DFT results

YbCd₂Sn intermetallic (P4/mmm, no. 123) was studied in BEEF-vdW, where its atomic volume equals 25.5 A^3/atom.

cesium iron oxide (Cs₂FeO₃) (Cmcm, no. 63) was studied in r²SCAN+U, where its D_calc equals 5.29 g cm⁻³ and its energy relative to the most stable decomposition products equals 52 meV atom⁻¹.

NHCl₄ (P-1, no. 2) was studied in r²SCAN+D4, where its atomic volume equals 22.5 A^3/atom.

lithium zinc nitride (F-43m, no. 216) was studied in PBE0, where its calculated direct band gap equals 2.460 eV. In experiments on it, the band gap is 1.91 eV (at an unstated temperature).